Simulation summary

| compound | space group | system | theory | result | measured |
|---|---|---|---|---|---|
| cubic antiperovskite Ca3NSb | - | +0.8% uniaxial strain along [001] | RPBE | mean electron effective mass 0.18 m_e | - |
| strontium metatantalate (SrTa2O6) | P4/mmm | compare: structure | LDA against the same structure | energy in LDA above the lower structure in its try's report 22 meV per atom | - |
| trisodium heptaphosphide (Na3P7) | R3c | - | r2SCAN+rVV10 | calculated band gap 1.95 eV | - |
| Ga2 Y1 | P6/mmm | at 4 GPa | r2SCAN | resistivity times mean free path, ρλ (in the basal plane) 13.93 10⁻¹⁶ Ω m²; resistivity times mean free path, ρλ (along c) 17.81 10⁻¹⁶ Ω m² | - |
| germane (GeH4) | I213 | - | r2SCAN+rVV10 | density 2.74 g/cm³; energy above competing phases 145 meV/atom; cohesive energy 2.54 eV/atom | - |
| rhodium disulfide (RhS2) | P42/mnm | - | vdW-DF-cx | volume 17.4 Å³/atom | RhS2 (Pa-3): volume 14.40 Å³/atom (diffraction) |
| Cu1 F9 Na7 | R3m | - | r2SCAN | largest atomic moment 0.74 μB; magnetisation 0.00 T; lead of parallel spins over the best other order -2 meV per magnetic atom | - |
| TiFeCoSn | R-3m | - | r2SCAN | largest atomic moment 1.82 μB; magnetisation 0.00 T; size of the spin polarisation at Fermi level 0.0 %; lead of parallel spins over the best other order -57 meV per magnetic atom | - |
| Al1 Ir2 Zn1 | Fm-3m | - | r2SCAN | net magnetic moment 0.00 μB/atom | - |
| Ba2 Mn2 O8 Ra1 | R-3m | - | r2SCAN | density 5.95 g/cm³; energy above competing phases -1 meV/atom; cohesive energy 5.21 eV/atom | - |
| LiCr3O8 | Pnnm | - | r2SCAN+U+rVV10 | net magnetic moment 0.00 μB/atom | - |
| NaZnNi2O4 | P42/mmc | - | a learned potential, on a structure that the potential relaxed and DFT didn't | volume by a learned potential, on a structure that it relaxed and DFT didn't 9.35 Å³ per atom; formation energy by a learned potential, on a structure that it relaxed and DFT didn't -1.323 eV per atom; energy above rivals by a learned potential, on a structure that it relaxed and DFT didn't 136 meV per atom | - |
| Ag1 Cl3 | C2 | - | PBE | formation energy -0.25 eV/atom | - |
| Mo1 O6 W1 | P4mm | neutral oxygen self-interstitial, 32-atom cell | PBE | net spin moment of the cell 2 μB | - |
| Ba1 Ca1 O6 Tc2 | Pmc21 | - | r2SCAN | density 6.25 g/cm³; energy above competing phases 46 meV/atom; cohesive energy 5.75 eV/atom | - |
| Au5 Cd4 Na1 | P4/mmm | - | r2SCAN+rVV10 | net magnetic moment 0.00 μB/atom | - |
| BaMgGe | Pnma | - | r2SCAN | net magnetic moment 0.00 μB/atom | - |
| MgGa2 | Imma | - | r2SCAN | calculated band gap 0.00 eV | - |
| Sc2AlN3 | P-3m1 | neutral Sc vacancy (site 1 of 3), 48-atom cell | PBE | mean outward shift of the defect site's first shell of neighbours 0.099 Å; largest shift of a host atom 0.108 Å | - |
| lithium zinc phosphide (LiZnP) | F-43m | -0.75% uniaxial strain along [111] | PBEsol | energy relative to the unstrained cell 0.446 meV/atom; uniaxial stress, positive in tension -1.059 GPa | - |
| trigonal yttrium oxyfluoride | - | - | HSE06 | calculated band gap 6.64 eV | band gap 7.2 eV (powder) |
| Ga1 Np1 Rh2 Si1 | P4/nmm | - | r2SCAN | net magnetic moment 0.00 μB/atom | - |
| TaNbN | P3m1 | (11-20) surface, 7.7 Å film | AM05 | density of states within about 0.2 eV of the Fermi level 0.596 states/eV per atom | - |
| Ba1 Ca1 S4 Sn1 | I-4 | - | vdW-DF-cx | density 3.63 g/cm³ | - |